Computed values

tetragonal GdTa₄C₅ (#87) by r2SCAN → density 13.12 g/cm^3, cohesive energy per atom 7.96 eV per atom, Fermi-level density of states 0.28 per eV per atom
cubic WB₁₂ (#225) by PBE → volume 7.6 Å^3/atom
tetragonal In₂AlP₂As (#119) by PET-OMat-S (machine-learned potential) → K_0 62 GPa
orthorhombic Mn₃B (#63) by r2SCAN → density 6.77 g/cm^3, energy above the lowest-energy combination of other phases 18 meV/atom, cohesive energy per atom 4.19 eV per atom, Fermi-level density of states 0.23 per eV per atom
NaCl-type LaSe, (001) biaxial strain, ε = +1.5% by PET-OMat-S (machine-learned potential) → volume 29.2 Å^3/atom [measured: unstrained LaSe (Fm-3m): volume 27.82 Å³/atom (diffraction)]
K2Lu2Bi2F (I4/mmm) by r2SCAN → magnetic moment 0.00 μ_B/atom
cubic ordered SrTe₀.₇₅S₀.₂₅ (#221) by PBEsol → volume 34.0 Å^3/atom
hexagonal SrPdAg (#187) by r2SCAN → density 6.71 g/cm^3, energy above the lowest-energy combination of other phases 68 meV/atom, cohesive energy per atom 3.33 eV per atom, Fermi-level density of states 0.30 per eV per atom